1. ZnTe (zinc telluride) (space group F-43m, cubic), +0.5% biaxial strain in the (001) plane: PBEsol average volume per atom 28.0 A^3/atom; vs experiment: unstrained ZnTe (F-43m): volume 28.08 Å³/atom (diffraction)
2. FrCaBr3 (space group Pm-3m): HSEsol average volume per atom 36.4 A^3/atom
3. Ti2CSn MAX phase (space group P63/mmc), -2% uniaxial strain along [0001]: PET-OMat-S (machine-learned potential) average volume per atom 14.9 A^3/atom
4. AlGa3Sb4 (space group P-43m): r2SCAN average volume per atom 29.0 A^3/atom
5. W$_3$CoB$_3$ (space group Cmcm, orthorhombic): r2SCAN average volume per atom 10.2 A^3/atom; vs experiment: volume 10.24 Å³/atom (diffraction)
6. Li3Cr2O5 (space group P1): r²SCAN+U average volume per atom 8.5 A^3/atom
7. Co6Ge (space group C2/m): r2SCAN average volume per atom 11.3 A^3/atom
8. Cs$_2$SrBr$_2$Cl$_2$ (space group I4/mmm, tetragonal): r2SCAN average volume per atom 41.5 A^3/atom
9. beta-silicon carbide, +4.5% uniaxial strain along [111]: LDA average volume per atom 10.6 A^3/atom; vs experiment: unstrained SiC (F-43m): volume 10.35 Å³/atom (diffraction)
10. Be$_2$MnO$_4$ (space group Cmmm, orthorhombic): r²SCAN+U average volume per atom 7.8 A^3/atom
11. Lu$_4$B$_2$O$_9$ (space group P1, triclinic): PBE average volume per atom 12.3 A^3/atom
12. Ag$_2$CdFe$_2$S$_5$ (space group Cc, monoclinic): r2SCAN average volume per atom 21.8 A^3/atom
13. RhO$_2$H (rhodium oxyhydroxide) (space group Pnnm, orthorhombic): r²SCAN+D4 average volume per atom 8.1 A^3/atom
14. hcp osmium: PBEsol average volume per atom 13.9 A^3/atom; vs experiment: volume 13.99 Å³/atom (diffraction)
15. NaCl-type calcium selenide: r2SCAN average volume per atom 26.2 A^3/atom
16. AuVO$_3$ (space group C2/m, monoclinic): r²SCAN+rVV10 average volume per atom 14.1 A^3/atom
17. Ba$_2$N (dibarium nitride) (space group R-3m, rhombohedral): PBEsol average volume per atom 33.3 A^3/atom; vs experiment: volume 35.03 Å³/atom (293 K, diffraction)
18. Ti$_2$CN (space group P4/mmm, tetragonal): r2SCAN average volume per atom 9.8 A^3/atom
19. V3B2S2 (space group P-3m1): PBE average volume per atom 10.8 A^3/atom
20. MgC2N4H2 (space group P-4): PBE average volume per atom 17.6 A^3/atom
21. TlMgCl$_3$ (thallium magnesium chloride) (space group C2/c, monoclinic), no spin: r²SCAN+rVV10 average volume per atom 24.9 A^3/atom
22. CsTl$_2$F$_3$ (space group Cmcm, orthorhombic): HSEsol average volume per atom 26.1 A^3/atom
23. AgBaAs (space group P-6m2, hexagonal): SevenNet-0 (machine-learned potential) average volume per atom 29.0 A^3/atom; vs experiment: AgBaAs (P63/mmc): volume 27.32 Å³/atom (diffraction)
24. Gd3CuO6 (space group C2/m): r2SCAN average volume per atom 14.2 A^3/atom
25. VReSi₄ (space group P4/mmm, #123): PBEsol average volume per atom 12.6 A^3/atom
26. Li2Pd2In (space group P41212): r2SCAN average volume per atom 15.1 A^3/atom
27. NiBe$_2$ (space group Pnma, orthorhombic): r2SCAN average volume per atom 8.4 A^3/atom
28. Zn$_2$MnS$_3$ (space group I-4m2, tetragonal): r2SCAN average volume per atom 20.1 A^3/atom
29. Zr$_3$SnH (space group Pm-3m, cubic): PBE average volume per atom 18.1 A^3/atom
30. Zn2SeS (space group P-4m2): Stillinger-Weber (force field) average volume per atom 21.5 A^3/atom
31. K$_2$TiCl$_6$ (potassium hexachlorotitanate) (space group I4/m, tetragonal): r2SCAN average volume per atom 26.5 A^3/atom; vs experiment: K2TiCl6 (Fm-3m): volume 26.08 Å³/atom (diffraction)
32. Sr$_3$SnSe$_4$ (space group Pmn2$_1$, orthorhombic): r2SCAN average volume per atom 30.8 A^3/atom